Calculated properties

IrZr₂ (I4/mmm), (001) face by DFT-PBE -> surface energy 1.86 J/m²
NaNbBr2Cl6 (P-1) by r2SCAN+rVV10 -> density 2.86 g/cm³, energy above competing phases 45 meV/atom, cohesive energy 3.19 eV/atom
NaCl-type yttrium monoarsenide, biaxial ε∥ = -1.5%, (001) plane by DFT-r2SCAN -> volume 24.1 Å³ per atom [observed: unstrained YAs (Fm-3m): volume = 24.21 Å³/atom (diffraction)]
VMoO₅ (vanadyl molybdate) (P4/n) by DFT-HSE06 -> calculated band gap 3.09 eV [observed: optical gap = 0.9 eV (direct allowed extrapolation, lower of two edges, photoacoustic spectroscopy)]
B₆LiV₂ (P6/mmm) by DFT-r2SCAN -> shear modulus 146 GPa, Young's modulus 345 GPa
Al₄P₃Si₉ (P4̄m2) by DFT-r2SCAN -> energy of formation -0.23 eV per atom
CaAl2Si2-type As₂BaMg₂ by DFT-PBEsol -> elastic constant C33 91.50 GPa, elastic constant C44 40.64 GPa, Poisson's ratio (Hill average) 0.212, longitudinal speed of sound in a polycrystal 4.761 km/s, transverse speed of sound in a polycrystal 2.878 km/s, elastic Debye temperature 318.1 K
CaF2 (Fm-3m) by DFT-PBEsol (remark: without LO-TO splitting) -> top optical phonon 320 cm⁻¹ [observed: highest zone-centre phonon = 323 cm⁻¹ (fluorite, single crystal, 300 K, Raman spectroscopy)]
ZnTe (F-43m) by DFT (LDA) -> energy of formation -0.38 eV per atom [observed: formation enthalpy = -0.6177 eV/atom (experimental value from handbooks)]
CPb₅Tl₂Zr₂ (P3̄m1) by DFT-r2SCAN -> volume 25.4 Å³ per atom
RbNi(SO4)2 (P-3) by r2SCAN+U -> density 3.38 g/cm³, energy above competing phases 49 meV/atom
Ag₂O₂Pd (Immm), biaxial ε∥ = +1.2%, (001) plane by DFT-PBE -> volume 14.3 Å³ per atom [observed: unstrained Ag2O2Pd (Immm): volume = 13.56 Å³/atom (diffraction)]